Computed values

Compound & Symmetry & System & Theory & Remark & Result & expt. \\
\hline
Mg$_{5}$RhAg & P4/mmm, tetragonal & - & PBEsol+DMFT & - & Sommerfeld coefficient 6.216 mJ/(mol K²) & - \\
Zr$_{3}$Ir$_{2}$CuGa$_{2}$Al & Amm2, orthorhombic & - & r²SCAN & - & formation energy relative to the convex hull 14 meV/atom; atomization energy per atom 5.75 eV atom⁻¹; density of states at the Fermi energy 0.21 per eV per atom; Sommerfeld parameter γ from the bare DOS at E$_{F}$ 4.50 mJ/(mol K²); mass density 9.68 g cm⁻³; formation energy with SOC -0.807 eV atom⁻¹ & - \\
OsF6 & Pnma & - & r²SCAN+rVV10 & - & heat capacity at constant volume (50 K) 41.3 J/(mol K); heat capacity at constant volume (100 K) 77.7 J/(mol K); heat capacity at constant volume (200 K) 119.0 J/(mol K); heat capacity at constant volume (298 K) 140.0 J/(mol K); heat capacity at constant volume (600 K) 163.8 J/(mol K); heat capacity at constant volume (1000 K) 170.1 J/(mol K) & - \\
La4Se2Cl3 & P-3m1 & - & r²SCAN+rVV10 & - & formation energy relative to the convex hull 35 meV/atom; atomization energy per atom 5.18 eV atom⁻¹; density of states at the Fermi energy 0.46 per eV per atom; Sommerfeld parameter γ from the bare DOS at E$_{F}$ 9.72 mJ/(mol K²); mass density 5.41 g cm⁻³ & - \\
LaNiPt$_{4}$ & P6/mmm, hexagonal & - & r²SCAN & - & formation energy relative to the convex hull 0.0 meV/atom; atomization energy per atom 5.99 eV atom⁻¹; density of states at the Fermi energy 0.66 per eV per atom; Sommerfeld parameter γ from the bare DOS at E$_{F}$ 9.30 mJ/(mol K²); mass density 15.25 g cm⁻³; cohesive energy with SOC 5.61 eV atom⁻¹ & - \\
Zr$_{3}$NiO & Cmcm, orthorhombic & +2.25% biaxial strain parallel to (010) & PBEsol+DMFT & - & Sommerfeld coefficient 9.265 mJ/(mol K²) & - \\
thallium hexachlorostannate (Tl$_{2}$SnCl$_{6}$) & Fm$\bar{3}$m, cubic & - & r²SCAN+rVV10 & - & heat capacity at constant volume (50 K) 108.9 J/(mol K); heat capacity at constant volume (100 K) 162.0 J/(mol K); heat capacity at constant volume (200 K) 201.6 J/(mol K); heat capacity at constant volume (298 K) 213.3 J/(mol K); heat capacity at constant volume (600 K) 221.4 J/(mol K); heat capacity at constant volume (1000 K) 223.2 J/(mol K) & - \\
LaSi$_{3}$As$_{5}$ & Cmcm, orthorhombic & - & PET-MAD, harmonic, at constant volume, on a structure that the potential relaxed and DFT didn't & - & MLIP harmonic C$_{V}$(298 K) 202.5 J/(mol K) & - \\
TiMn$_{2}$Co$_{4}$Sb$_{3}$ & I$\bar{4}$m2, tetragonal & - & r²SCAN, harmonic, at constant volume & - & r2SCAN harmonic phonon heat capacity at 298 K 231 J/(mol K) & - \\
SrPd$_{2}$Ga$_{2}$ & P4/nmm, tetragonal & - & r²SCAN & - & formation energy relative to the convex hull 19 meV/atom; atomization energy per atom 3.89 eV atom⁻¹; density of states at the Fermi energy 0.48 per eV per atom; Sommerfeld parameter γ from the bare DOS at E$_{F}$ 5.65 mJ/(mol K²); mass density 7.33 g cm⁻³ & - \\
Ca$_{12}$MgPd$_{5}$ & Immm, orthorhombic & - & r²SCAN & - & formation energy relative to the convex hull 48 meV/atom; atomization energy per atom 3.05 eV atom⁻¹; density of states at the Fermi energy 0.66 per eV per atom; Sommerfeld parameter γ from the bare DOS at E$_{F}$ 28.1 mJ/(mol K²); mass density 3.23 g cm⁻³ & - \\
rock-salt AgCl & Fm-3m & - & r²SCAN & - & isotropically averaged linear thermal expansion coefficient (TEC) at room temperature 26.70 10⁻⁶/K; Grüneisen parameter at room temperature 2.158; C$_{p}$ at room temperature 51.24 J/(mol K); entropy at 298.15 K 95.50 J/(mol K) & linear thermal expansion coefficient 30.01 10⁻⁶/K (298 K), Grüneisen parameter 2.08, heat capacity 50.79 J/(mol K) (298 K), standard entropy 23 cal/(mol K) (298 K, heat capacity integration) \\
melt-quenched amorphous Ge–Si–Te–S (31 at.% Ge, 9 at.% Si, 43 at.% Te and 17 at.% S) & - & - & r²SCAN+rVV10 & a learned potential made the glass & vibrational entropy S$_{vib}$ at room temperature 4.86 k_B per atom; zero-point vibrational energy (ZPVE) 29.7 meV/atom & - \\
(11$\bar{2}$0) PtPdNi$_{2}$ surface & R$\bar{3}$m, rhombohedral & 6.7 Å thick film & PBEsol+DMFT & - & Sommerfeld coefficient 57.36 mJ/(mol K²) & - \\
Ag$_{8}$Te & I4/mmm, tetragonal & - & r²SCAN & - & formation energy relative to the convex hull 58 meV/atom; atomization energy per atom 2.78 eV atom⁻¹; density of states at the Fermi energy 0.27 per eV per atom; Sommerfeld parameter γ from the bare DOS at E$_{F}$ 5.76 mJ/(mol K²); mass density 9.84 g cm⁻³; formation energy with SOC 0.026 eV atom⁻¹ & - \\
Th$_{5}$Bi$_{3}$ & P6$_{3}$/mcm, hexagonal & - & r²SCAN+rVV10 & - & formation energy relative to the convex hull 78 meV/atom; atomization energy per atom 5.45 eV atom⁻¹; density of states at the Fermi energy 1.20 per eV per atom; Sommerfeld parameter γ from the bare DOS at E$_{F}$ 22.64 mJ/(mol K²); mass density 11.68 g cm⁻³; formation energy with SOC -0.512 eV atom⁻¹ & - \\
Sr3Ge4Si2 & C2/m & - & r²SCAN & - & formation energy relative to the convex hull 80 meV/atom; atomization energy per atom 3.80 eV atom⁻¹; density of states at the Fermi energy 0.33 per eV per atom; Sommerfeld parameter γ from the bare DOS at E$_{F}$ 7.11 mJ/(mol K²); mass density 4.48 g cm⁻³ & - \\
Mo$_{2}$P$_{3}$ & P$\bar{6}$m2, hexagonal & - & r²SCAN & - & formation energy relative to the convex hull 10 meV/atom; atomization energy per atom 4.89 eV atom⁻¹; density of states at the Fermi energy 0.18 per eV per atom; Sommerfeld parameter γ from the bare DOS at E$_{F}$ 2.15 mJ/(mol K²); mass density 6.07 g cm⁻³ & - \\
MgSiB & R3m, rhombohedral & - & r²SCAN & - & formation energy relative to the convex hull 103 meV/atom; atomization energy per atom 4.24 eV atom⁻¹; density of states at the Fermi energy 0.17 per eV per atom; Sommerfeld parameter γ from the bare DOS at E$_{F}$ 1.23 mJ/(mol K²); mass density 2.50 g cm⁻³ & - \\
HfFe$_{2}$Si$_{2}$ & Pbcm, orthorhombic & - & r²SCAN & - & heat capacity at constant volume (50 K) 18.5 J/(mol K); heat capacity at constant volume (100 K) 55.0 J/(mol K); heat capacity at constant volume (200 K) 95.0 J/(mol K); heat capacity at constant volume (298 K) 109.5 J/(mol K); heat capacity at constant volume (600 K) 120.5 J/(mol K); heat capacity at constant volume (1000 K) 123.0 J/(mol K) & - \\
NiPd$_{8}$Al$_{2}$ & Immm, orthorhombic & - & r²SCAN & - & formation energy relative to the convex hull 58 meV/atom; atomization energy per atom 4.49 eV atom⁻¹; density of states at the Fermi energy 0.52 per eV per atom; Sommerfeld parameter γ from the bare DOS at E$_{F}$ 13.5 mJ/(mol K²); mass density 9.94 g cm⁻³ & - \\
Ca$_{2}$GaSn$_{2}$ & P4/mbm, tetragonal & - & r²SCAN & - & formation energy relative to the convex hull 138 meV/atom; atomization energy per atom 3.22 eV atom⁻¹; density of states at the Fermi energy 0.43 per eV per atom; Sommerfeld parameter γ from the bare DOS at E$_{F}$ 5.15 mJ/(mol K²); mass density 4.73 g cm⁻³; formation energy with SOC -0.520 eV atom⁻¹ & - \\
Hf$_{2}$ZrRu$_{5}$B$_{2}$ & P4/mbm, tetragonal & - & r²SCAN & - & formation energy relative to the convex hull 24 meV/atom; atomization energy per atom 6.92 eV atom⁻¹; density of states at the Fermi energy 0.58 per eV per atom; Sommerfeld parameter γ from the bare DOS at E$_{F}$ 13.6 mJ/(mol K²); mass density 11.6 g cm⁻³; formation energy with SOC -0.698 eV atom⁻¹ & - \\
BaYCu$_{10}$ & Pmmm, orthorhombic & - & r²SCAN & - & formation energy relative to the convex hull 35 meV/atom; atomization energy per atom 3.83 eV atom⁻¹; density of states at the Fermi energy 0.46 per eV per atom; Sommerfeld parameter γ from the bare DOS at E$_{F}$ 13.0 mJ/(mol K²); mass density 7.66 g cm⁻³ & - \\
diiron arsenide (Fe$_{2}$As) & P4/nmm, tetragonal & - & r²SCAN & - & heat capacity at constant volume (50 K) 19.2 J/(mol K); heat capacity at constant volume (100 K) 46.2 J/(mol K); heat capacity at constant volume (200 K) 65.1 J/(mol K); heat capacity at constant volume (298 K) 70.2 J/(mol K); heat capacity at constant volume (600 K) 73.5 J/(mol K); heat capacity at constant volume (1000 K) 74.4 J/(mol K) & - \\
FeSi2 & P4/mmm & - & r²SCAN & - & specific heat capacity at room temperature 0.580 kJ/(kg K); electronic heat capacity 0.6 J/(mol K) & - \\
niobium diarsenide (NbAs$_{2}$) & C2/m, monoclinic & - & PBEsol+DMFT & - & Sommerfeld coefficient 0.549 mJ/(mol K²) & Sommerfeld coefficient 0.45 mJ/(mol K²) (from the specific heat, on a single crystal) \\
Ca5ZnIn4 & P4/mmm & - & r²SCAN & - & formation energy relative to the convex hull 18 meV/atom; atomization energy per atom 2.66 eV atom⁻¹; density of states at the Fermi energy 0.47 per eV per atom; Sommerfeld parameter γ from the bare DOS at E$_{F}$ 11.1 mJ/(mol K²); mass density 4.37 g cm⁻³ & - \\
W$_{3}$VC$_{2}$N$_{2}$ & R$\bar{3}$m, rhombohedral & - & PBEsol+DMFT & - & Sommerfeld coefficient 18.200 mJ/(mol K²) & - \\
CsCl-type CoSi & Pm-3m & -3% biaxial strain in the (001) plane & PBEsol+DMFT & doubtful: differences from other cells or methods may come from unequal k-meshes, smearings or other settings & Sommerfeld coefficient 9.686 mJ/(mol K²) & CoSi (P213): Sommerfeld coefficient 1 mJ/(mol K²) (at a low temperature, from the heat capacity, on a single crystal) \\
RhPb$_{2}$ & Fm$\bar{3}$m, cubic & - & PBEsol+DMFT & - & Sommerfeld coefficient 3.801 mJ/(mol K²) & - \\
Ga$_{2}$TeSe$_{2}$ & Cc, monoclinic & - & r²SCAN, harmonic, at constant volume & - & r2SCAN harmonic phonon heat capacity at 298 K 118.5 J/(mol K) & - \\